| compound | space group | case | theory | remark | result | experiment |
|---|---|---|---|---|---|---|
| Fe₈GaGe₂ | Immm, No. 71 | - | GGA-PBEsol | doubtful: it relaxed to a cell whose proportions differ from the given one's by over 8% | lowest zone-center optical phonon frequency (negative if imaginary) 95.53 cm-1 | - |
| SSc₂Te | P6₃/mmc, No. 194 | - | LAK | - | density of electronic states g(E) within roughly 0.2 eV on either side of the Fermi level 0.367 states/eV per atom | - |
| MoNb₃ | Cmcm, No. 63 | - | MACE-MPA-0 (machine-learned potential) | - | lowest zone-center optical phonon frequency (negative if imaginary) 156.0 cm-1 | - |
| Pd₂Ti₂Zn₃ | C2/m, No. 12 | - | r2SCAN meta-GGA | metallic, and in good metals electrons carry most of the heat | bulk/shear modulus ratio 2.38; longitudinal sound velocity v_L 5.01 km s⁻¹; v_t 2.60 km s⁻¹; Debye velocity 2.91 km s⁻¹; θ_D 350 K; κ_L,min 0.93 W/m-K | - |
| CrF₆NaRb₂ | Fm-3m, No. 225 | - | r2SCAN+U | - | average QTAIM charge of Rb 0.91 e; average QTAIM charge of Na 0.91 e; average QTAIM charge of Cr 2.04 e; average QTAIM charge of F -0.79 e | - |
| BiMnO₅V | P-1, No. 2 | bismuth 4f7/2 core state | r2SCAN+U | - | core-electron binding energy (CEBE) measured from the VB top 157.98 eV | - |
| CaO₅Ti₂ | Pbam, No. 55 | - | HSE06 hybrid DFT | - | theoretical lowest direct bandgap 4.35 eV; theoretical E_g (with SOC) 4.29 eV | - |
| La3RhGa3Sn2 | P-62m | - | r2SCAN meta-GGA | - | density of states at the Fermi energy including spin-orbit interaction 0.42 per eV per atom | - |
| HfPt₆V | P4/mmm, No. 123 | - | r2SCAN meta-GGA | - | small-sphere absorption in water over the 400–700 nm range 7.9 μm²/μm³; small-sphere absorption in water over the 700–1350 nm range 3.2 μm²/μm³ | - |
| Co₈Mo | I4/mmm, No. 139 | - | PBEsol+DMFT | - | max. long-lived d moment (PM state) 0.470 μ_B; maximum instantaneous local moment of a d shell 1.763 μ_B; quasiparticle mass enhancement factor m*/m_b 1.806 | - |
| Hg₃S₄Zn | I-42m, No. 121 | temperature: 600, bands: hse06, carriers: holes, doping: 19 | r2SCAN's bands fitted to HSE06's (with spin-orbit coupling) | - | HSE06+SOC band gap of the bands used 1.03 eV | - |
| B2 AlCo | Pm-3m, No. 221 | - | MS2 | - | incompressibility 165 GPa | bulk modulus = 162 GPa |